Computed values

| Formula | Symmetry | Method | Remark | Result | measured |
|---|---|---|---|---|---|
| Ga3IrCa | #107 | r²SCAN | - | incompressibility 82 GPa | - |
| W | #66 | GFN1-xTB (tight binding) | - | atomic volume 17 Å³/atom | W (Im-3m): volume 15.85 Å³/atom (298 K, diffraction) |
| K2H4TeO6 | #15 | r2SCAN+rVV10 | has imaginary modes; without LO-TO splitting | maximum zone-center phonon frequency (no LO-TO splitting) 3273 cm-1 | - |
| Ni(001) on ZnF2(110) (rutile structure) | - | r2SCAN+rVV10 | - | interlayer distance at the interface 1.64 Å | - |